First-principles data

double perovskite Ca₂FeReO₆
functional: r2SCAN+U
sizes of spin moments (with spin-orbit coupling, Fe): 3.44 μB
sizes of spin moments (with spin-orbit coupling, Re): 0.42 μB
net spin moment (with spin-orbit coupling): 3.03 μB per formula unit

HgCd2O3 (space group R-3m), holes
functional: HSE06 + SOC
Seebeck coefficient at 300 K (doping 1e+18 per cm³): 723 μV/K
Seebeck coefficient at 300 K (doping 1e+19 per cm³): 525 μV/K
Seebeck coefficient at 300 K (doping 1e+20 per cm³): 328 μV/K
Seebeck coefficient at 300 K (doping 1e+21 per cm³): 145 μV/K

RbTiO(PO4) (space group Pna21)
functional: rVV10
lattice constant a: 13.082 Å
lattice constant b: 6.571 Å
lattice constant c: 10.630 Å
expt.: a = 12.995, b = 6.518, c = 10.582 Å (diffraction, on the paper's own axes)

KAlSnS4 (space group I-4)
functional: r2SCAN+rVV10
electrons per atom (filled shells, S 3p): 4.8
band centre from the valence band top (filled shells, S 3p): -1.35 eV